Computed values

At the first-order quasi-harmonic phonons in HSE06 (with r2SCAN's k-mesh correction) level, orthorhombic MgF2 in Pbcn shows a mean Grüneisen parameter at 300 K by HSE06 of 1.10, a thermal pressure coefficient at 300 K by HSE06 of 3.39 MPa/K, a Reuss bulk modulus at 300 K by HSE06 of 92.2 GPa, a heat capacity at constant pressure at 300 K by HSE06 of 61.8 J/(mol K) and a volume at 300 K with vibrations by HSE06 of 11.02 Å³ per atom. In experiments on it, the bulk modulus is 69 GPa (α-PbO2 type). In experiments on MgF2 (P42/mnm), the Grüneisen parameter is 1.22 and the volume is 10.88 Å³/atom (diffraction). In experiments on MgF2 (sellaite, P42/mnm), the heat capacity is 61.59 J/(mol K) (298 K).